Compound, Symmetry, System, Method, Result, measured
Ni5RuZn6, No. 65, -, r2SCAN, interband contribution to ε2 at 3 eV 8.4; interband contribution to ε2 at 5 eV 9.9, -
TiAl, P3m1, "neutral Al-on-Ti antisite (site 5 of 5), 40-atom cell, Al-rich", r2SCAN, energy of formation -0.03 eV, -
Sc4N2Se3, No. 12, at T = 300 K, r2SCAN, lattice thermal conductivity (kL) 5.0 W m-1 K-1; lattice thermal conductivity κl in the absence of isotopic disorder 5.1 W m-1 K-1; lattice thermal conductivity at a crystallite size of 100 nm 3.7 W m-1 K-1; lattice thermal diffusivity αL 2.7 mm²/s; isochoric heat capacity per unit volume 1.86 MJ/(m³ K); mode-heat-capacity-weighted average anharmonic linewidth as a percentage of frequency 1.5, -
tetragonal Rh2CoSb, -, -, HSE06, density of states within about 0.2 eV of the Fermi energy 0.249 states/eV per atom; DOS spin polarization near EF -6.08 %; maximum spin magnetic moment on a single atom 2.319 μ_B, "ordered moment 2.24 μB (tetragonal D022 Heusler, single crystal, for Co, 10 K, single-crystal neutron diffraction)"
Co3Sn2, R-3m, -, r2SCAN, unscreened plasma frequency 3.91 eV; RMS Fermi velocity 4.54 ×10⁵ m/s; ρ0λ product 18.4 ×10⁻¹⁶ Ω m²; lowest free-carrier plasma energy 3.65 eV; maximum plasma frequency 4.04 eV; resistivity scaling figure of merit ρλ for the best axis 18.4 ×10⁻¹⁶ Ω m², -
Ti3Se, Cmcm, -, r2SCAN, resistivity ρ at 300 K 87.0 micro-ohm cm, -
La3NiRh8, No. 166, -, r2SCAN, atomic volume 17.8 Å³ per atom, -
C13H17N7O, No. 2, -, r²SCAN+rVV10 shifted to the HSE06 gap, refractive index in the long-wavelength limit 1.78; high-frequency dielectric constant ε∞ 3.16; refractive index at 589 nm 1.83; long-wavelength Δn 0.428; Δn at 589 nm 0.493; Vd 20, -
NaEu4S5, I4/m, -, HSE06, theoretical energy gap for one spin direction 3.45 eV, -
SrB2O4, No. 14, at T = 600 K, r2SCAN, "median phonon group velocity (heat-carrying modes, minimum-κ direction) 2.1 km/s; τ_median of heat carriers along the axis of smallest κ 6.5 ps", -
Sc5Cu4In, P4/mmm, -, r2SCAN, interband contribution to ε2 at 3 eV 9.8; interband contribution to ε2 at 5 eV 8.6, -
Ag7Cu3, No. 12, P = 12 GPa, MACE-MPA-0 (machine-learned potential), atomic volume 14.8 Å³ per atom, -
Ba2Fe(BO3)2, P-1, -, r²SCAN+U and HSE06, static dielectric constant ε0 11.7, -
Zr5Si2Te, I4/mcm, "(110) surface, ending in half a plane of Zr over Zr2Te2", r2SCAN, work function 3.21 eV, -
CaNi2Cu4, No. 139, -, r2SCAN, atomic volume 13.3 Å³ per atom, -
MgTi2Si4O12, P1, -, r²SCAN+U, ΔEf -3.12 eV/atom, -
TiTe2, -, sheet, r2SCAN, theoretical energy band gap 0.00 eV, -
K2Hg3F8, No. 12, -, r2SCAN, ΔEf -2.01 eV/atom, -
Na2CoF2Cl2, No. 12, parallel spins, r2SCAN, total magnetic moment per atom 0.43 Bohr magnetons per atom, -
B20 PtAl, P213, at 300 K, r2SCAN, median mean free path of heat-carrying phonons 33 nm; median velocity of the phonons responsible for heat conduction 2.1 km/s; median phonon lifetime (heat-carrying modes) 20 ps, -
CaRh2Si2, No. 139, -, HSE06+SOC, intrinsic carrier density at 300 K 5.8e+21 cm^-3; intrinsic carrier density at 600 K 5.8e+21 cm^-3; intrinsic carrier density at 900 K 5.8e+21 cm^-3, -
Ta2Co2AlSb, No. 122, -, r2SCAN, isochoric specific heat capacity (298 K) 0.216 J/g·K, -
SrAl4O7, No. 15, -, r2SCAN, hole polaron coupling constant α 7.4; Frohlich parameter (electron) 2.4, -
Cr2VO5, No. 141, -, r²SCAN+U, ΔEf -2.33 eV/atom, -